{"formula": "ZnB2O4", "sg": "I4/m", "xc": "r2SCAN+D3(BJ)", "effective mass of electrons [m₀]": 0.63}
{"formula": "CdPdF6", "sg": "R-3", "case": "Li on Cd's site, in the growth that favours it most", "xc": "r2SCAN with HSE06 band edges", "remark": "further charges may be stable", "energy of defect formation with the Fermi level at the gap centre [eV]": 0.84}
{"formula": "UPSe", "sg": "P4/nmm, tetragonal", "xc": "r2SCAN meta-GGA", "U local moment [μB]": 2.28, "P local moment [μB]": -0.05, "Se local moment [μB]": -0.06, "measured": "ordered moment = 1.35 μB (for U, 4 K, neutron powder diffraction)"}
{"formula": "CaMg6MnO8", "sg": "P4/mmm, tetragonal", "xc": "r2SCAN+U", "Pugh's ductility index (B/G)": 1.39, "speed of longitudinal sound waves [km s⁻¹]": 8.94, "S-wave velocity VS [km s⁻¹]": 5.42, "mean sound velocity vm [km s⁻¹]": 5.99, "Debye temperature [K]": 822, "minimum lattice thermal conductivity κ_min [W/m·K]": 2.3}
{"formula": "RbLiAc2S4", "sg": "Cmcm", "xc": "r2SCAN+rVV10", "S 3p-band center vs. VBM (occupied states) [eV]": -1.05}
{"formula": "glassy Sn26.5In5.7Zn3.2O64.7", "xc": "r2SCAN+rVV10", "remark": "a learned potential made the glass", "minimum thermal conductivity κ_min at 300 K from the Cahill model [W/m·K]": 0.97, "Cahill–Pohl κ_min in the high-temperature limit [W/m·K]": 1.1, "longitudinal sound velocity [km s⁻¹]": 5.23, "transverse elastic wave velocity [km s⁻¹]": 2.73}
{"formula": "Mg2ZrRh3", "sg": "P-3m1, trigonal", "xc": "r2SCAN meta-GGA", "formation enthalpy [eV/atom]": -0.76}
{"formula": "La5Ru2Au2", "sg": "Cmce, orthorhombic", "xc": "r2SCAN meta-GGA", "plasma frequency [eV]": 2.35, "RMS Fermi velocity [×10⁵ m/s]": 3.33, "bulk resistivity × electron mean free path [×10⁻¹⁶ Ω m²]": 32.6, "ωp,min [eV]": 1.70, "ħω_p (max) [eV]": 2.99, "ρλ product along the best axis [×10⁻¹⁶ Ω m²]": 22.3}
{"formula": "Ru3GaGe2", "sg": "P6/mmm, hexagonal", "case": "30% unlike-species pairs, P6/mmm ordering", "xc": "HSE06 hybrid DFT", "remark": "doubtful: it includes the strain energy of another functional's geometry", "relative energy taking the P6/mmm atomic ordering with 60% unlike-species pairs as zero [meV/atom]": 101.8}
{"formula": "TaP(103)/KSmS2(10-14) junction, fit 2", "xc": "r2SCAN+rVV10", "shortest interatomic distance across the interface [Å]": 2.57, "interface dipole [eV]": 1.26}
{"formula": "BaGeF4", "sg": "P4/nmm", "xc": "r2SCAN+rVV10", "area-normalized exfoliation energy [meV Å⁻²]": 18.9, "exfoliation energy E_exf [meV/atom]": 28, "ionization potential (IP) of the isolated layer [eV]": 6.33, "single-layer electron affinity [eV]": 1.10}
{"formula": "Ca2Rh3PdGe4", "sg": "P-4m2, tetragonal", "xc": "r2SCAN meta-GGA", "ε″ (interband, 0.5 eV)": 100, "ε″ (interband, 0.75 eV)": 64, "ε″ (interband, 1 eV)": 37, "ε″ (interband, 1.25 eV)": 36, "ε″ (interband, 1.5 eV)": 21, "ε″ (interband, 2 eV)": 8.2}
{"formula": "CaLaAu4Zn2", "sg": "P4/mmm, tetragonal", "xc": "r2SCAN meta-GGA", "plasma frequency [eV]": 5.36, "RMS Fermi velocity [×10⁵ m/s]": 6.88, "bulk resistivity × electron mean free path [×10⁻¹⁶ Ω m²]": 13.2, "ωp,min [eV]": 5.33, "ħω_p (max) [eV]": 5.41, "ρλ product along the best axis [×10⁻¹⁶ Ω m²]": 12.5}
{"formula": "C12H14O4Zn", "sg": "Cc, monoclinic", "xc": "r2SCAN+rVV10", "volume per atom [Å³/atom]": 8.4}
{"formula": "ScPaV2O8", "sg": "I-4, tetragonal", "xc": "r2SCAN meta-GGA", "electron DOS mass mde [m₀]": 8.2, "effective DOS Nc (T = 300 K) [cm^-3]": 5.9e+20, "splitting between the lowest CB and the next like-spin CB [eV]": 0.16, "separation between the spin-up and spin-down conduction band minima [eV]": 0.59, "hole effective mass [m₀]": 2.3, "valence band DOS mass [m₀]": 1.6}
{"formula": "Cu3PSe3S", "sg": "Cm, monoclinic", "case": "substitutional As impurity at the Se site (As_Se), Wyck. 2a, frac. coords. 0.16 0 0.76", "xc": "r2SCAN with HSE06 band edges", "acceptor level (0/-1) above Ev [eV]": 0.15, "acceptor level (0/-1) below Ec [eV]": 0.97}
{"formula": "Zr5Ge2As", "sg": "I4/mcm", "xc": "r2SCAN meta-GGA", "DOS at EF [per eV per atom]": 0.69}
{"formula": "GaRhF6", "sg": "R-3", "case": "(01-12) surface, ending in F over 2 F", "xc": "r2SCAN meta-GGA", "vertical relaxation of surface fluorine (negative towards the centre of the slab) [Å]": 0.05}
{"formula": "Rh5Sn3", "sg": "Pbam, orthorhombic", "xc": "r2SCAN+DMFT at 600 K with a fixed double counting", "proportion of states on the magnetic ions at the poorer edge of the DMFT band gap, defined as 0 if the gap is absent or set by a broad band [%]": 0.00}
{"formula": "KFePuSe3", "sg": "P21/m, monoclinic", "xc": "r2SCAN+rVV10", "calculated band gap [eV]": 0.34}
{"formula": "HfRhIrIn", "sg": "F-43m", "xc": "r2SCAN meta-GGA", "reflectance trough wavelength [nm]": 480, "minimum reflectance of the dip [%]": 37}
{"formula": "Ti2CoRhBi2", "sg": "Pm, monoclinic", "xc": "r2SCAN meta-GGA", "shear modulus [GPa]": 52.1, "Young's modulus (Y) [GPa]": 138, "transverse contraction ratio": 0.33, "ρ_calc [g/cc]": 9.82, "B [GPa]": 136, "universal anisotropy": 0.11}
{"formula": "Ag4HgGe2S7", "sg": "Cc, monoclinic", "case": "Ge-site vacancy (V_Ge), Wyck. 4a, frac. coords. 0.35 0.33 0.78", "xc": "r2SCAN with HSE06 band edges", "remark": "further charges may be stable", "number of unpaired spins in charge state +2": 0.00, "number of unpaired spins in charge state +1": 1, "number of unpaired spins in charge state 0": 0.00, "number of unpaired spins in charge state -2": 0.00}
{"formula": "La4PdZn", "sg": "P4/mcc, tetragonal", "case": "(1 0 1) slab, d_slab = 4.7 Å", "xc": "HSE06 hybrid DFT", "remark": "doubtful: it includes the strain energy of another functional's geometry", "specific surface energy [J/m^2]": 0.70}
{"formula": "y-yttrium disilicate", "case": "substitutional W impurity at the Y site (W_Y), substituted fraction x = 1/8", "xc": "r2SCAN meta-GGA", "remark": "doubtful: two programs disagree under PBEsol", "maximum site-projected spin moment [μB]": 1.743}
{"formula": "Fe2AlGa3", "sg": "C2", "xc": "SevenNet-0 (machine-learned potential)", "remark": "doubtful: it relaxed to a cell whose proportions differ from the given one's by over 8%", "isotropic shear modulus μ (Hill approximation) [GPa]": 30.99, "isotropic Young's modulus in the Voigt–Reuss–Hill (VRH) scheme [GPa]": 85.61, "largest normal-mode wavenumber at the simulation cell's Brillouin-zone center [1/cm]": 306.5, "formation energy referenced to the Fddd phases of FeAl2 and FeGa2 [meV/atom]": -10.51, "ν_VRH": 0.381, "speed of sound (longitudinal, polycrystalline) [km s⁻¹]": 4.698}
{"formula": "Pb5SSe2Te2", "sg": "R3m, rhombohedral", "xc": "HSE06 hybrid DFT", "calculated band gap [eV]": 0.91}
{"formula": "CeSn", "sg": "P63/mmc, hexagonal", "case": "(10-10) slab, d_slab = 11.3 Å", "xc": "r2SCAN meta-GGA", "mean distance to the closest neighbouring atom [Å]": 3.080, "distance between the top and bottom atomic planes of the slab [Å]": 7.225, "smallest interatomic separation [Å]": 3.062}
{"formula": "C4H12AlF5N10", "sg": "Fdd2", "xc": "r2SCAN + SOC", "r2SCAN-calculated gap including spin-orbit effects [eV]": 4.74}
{"formula": "Ti4Rh5Al", "sg": "P4/mmm, tetragonal", "xc": "r2SCAN meta-GGA", "⟨ε2^inter⟩ (800–2500 nm)": 34}
{"formula": "Ca2Mg2Au4AlGa", "sg": "C222", "case": "-4.5% biaxial strain in the (010) plane, other dimensions held", "xc": "rev-vdW-DF2", "remark": "doubtful", "mean density of states in a window of roughly ±0.2 eV centred on EF [states/eV per atom]": 0.396}
{"formula": "ThPSe", "sg": "P4/nmm, tetragonal", "xc": "r2SCAN meta-GGA", "reflectance trough wavelength [nm]": 620, "minimum reflectance of the dip [%]": 22}